Calculated properties

formula & symmetry & theory & result & measured \\
\hline
ordered Ba$_{0.625}$Sr$_{0.375}$CaSi & Pm, #6 & HSE06 & computed least direct gap 0.68 eV; computed band gap with spin-orbit coupling 0.68 eV & - \\
Mg$_8$AgLu$_2$LiS$_{12}$ & P2/m, #10 & r2SCAN & computed least direct gap 2.57 eV & - \\
GaCsH$_4$ & Pnma, #62 & HSE06 & computed least direct gap 5.95 eV; computed band gap with spin-orbit coupling 5.95 eV & - \\
calcium indium oxide (CaIn$_2$O$_4$) & Pnma, #62 & HSE06 & computed least direct gap 3.53 eV; computed band gap with spin-orbit coupling 3.53 eV & band gap = 3.88 eV (orthorhombic, powder, diffuse reflectance), band gap = 3.2 eV (powder, approximate, RuO2-loaded photocatalyst) \\
ZrCeCa$_2$N$_4$ & P2/m, #10 & HSE06 & computed least direct gap 1.82 eV; computed band gap with spin-orbit coupling 1.72 eV & - \\
Pt$_2$FrSe$_3$ & R$\bar{3}$m, #166 & HSE06 & computed least direct gap 1.78 eV; computed band gap with spin-orbit coupling 1.60 eV; computed least direct gap with spin-orbit coupling 1.60 eV & - \\
CrPb$_3$O$_6$ & Cmc2$_1$, #36 & HSE06 & computed least direct gap 2.40 eV & - \\
InGeCl$_3$ & R3c, #161 & HSE06 & computed least direct gap 4.37 eV & - \\
TiUNa$_2$N$_4$ & P2/m, #10 & HSE06 & computed least direct gap 1.99 eV; computed band gap with spin-orbit coupling 1.57 eV; computed least direct gap with spin-orbit coupling 1.99 eV & - \\
CuC$_2$O$_4$·3H$_2$O & Pcca, #54 & HSE06 & computed least direct gap 3.91 eV & - \\
ZnMgLa$_2$Se$_5$ & Cmc2$_1$, #36 & HSE06 & computed least direct gap 1.95 eV; computed band gap with spin-orbit coupling 1.64 eV & - \\
AgInSe$_2$O$_8$ & C2/m, #12 & HSE06 & computed least direct gap 3.01 eV; computed band gap with spin-orbit coupling 2.76 eV & - \\